Calculated properties

crystal & symmetry & theory & result & expt. \\
\hline
triclinic C$_{10}$H$_8$ClN$_3$ & P$\bar{1}$, No. 2 & r2SCAN+D3(BJ) & lattice parameter b 9.919 Å; c-axis length 11.99 Å; D$_{calc}$ 1.543 g/cm3; average nearest-neighbor distance ⟨d$_{NN}$⟩ 1.169 Å & a = 3.775, b = 10.059, c = 12.012 Å (single crystal, 100 K, single-crystal X-ray diffraction, on the paper's own axes) \\
orthorhombic F2 S3 Sn1 Sr2 & Pnma, No. 62 & DFT-PBEsol & lattice parameter b 18.805 Å; c-axis length 5.887 Å & a = 5.936, b = 18.842, c = 5.949 Å (diffraction, on the paper's own axes) \\